compound, space group, case, theory, remark, volume per atom [Å³ per atom], lab value
As4Ga2MgSn, I-42m, -, PET-MAD-S 1.6 (machine-learned potential), -, 25.2, -
CuF6Rb, R-3, -, PBEsol+D3(BJ), -, 13.9, -
Ag2NiSi, I4/mmm, -, r²SCAN, -, 14.4, -
B6CrV2, P6/mmm, -, GGA-PBEsol, -, 7.6, -
K2Se6Sn2Zn, P4/ncc, -, r²SCAN+rVV10, -, 29.5, "volume = 29.55 Å³/atom (293 K, diffraction)"
H6Li2O6Pt, P-3, -, r²SCAN+D3(BJ), -, 7.2, -
HgS4Zn3, P-43m, -, Stillinger-Weber (force field), -, 21.2, -
HKRb2Te, P4/mmm, +2% uniaxial strain along [100], WC, -, 33.1, -
Co5MoPtTa, C2, -, r²SCAN, doubtful, 12.4, -
In4Y3Zr, P4/mmm, -, r²SCAN, -, 25.4, -
Al6O12W, R-3, -, r²SCAN, -, 9.0, -
WRu2Ir, Pmm2, -, r²SCAN, -, 14.2, -
Ca9Sn3O2, P-3m1, -, r²SCAN, -, 24.9, -
BaF5Ga, C2/c, -, r²SCAN, -, 17.4, BaF5Ga (P212121): volume = 14.02 Å³/atom (diffraction)
L10 AuCu, P4/mmm, -1% uniaxial strain along [100], r²SCAN+SOC, -, 14.4, unstrained AuCu (P4/mmm): volume = 14.39 Å³/atom (diffraction)
C9H14Br2O2, P-1, -, r²SCAN+rVV10, -, 9.6, -
Br6Cu2Fe, C2/c, -, r²SCAN+U+rVV10, -, 27.8, -
MoN6W2, C222, at 1 GPa, GGA-PBEsol, -, 20.5, -
CGeLaRu2, Cmcm, -, r²SCAN, -, 16.6, -
LiO7Rb4Sn2V, R3m, -, r²SCAN+rVV10, -, 20.9, -
pyrite-type manganese diselenide, -, -, r²SCAN+D4, -, 21.6, volume = 22.02 Å³/atom (diffraction)
AlO6Sr2Ti, Fm-3m, -, SCAN, -, 11.4, -
AlCa2Pt4Si3, P-4m2, -, r²SCAN, -, 17.6, -
iron mononitride, I4/mmm, -, GGA-PBEsol, -, 8.2, FeN (F-43m): volume = 9.99 Å³/atom (diffraction)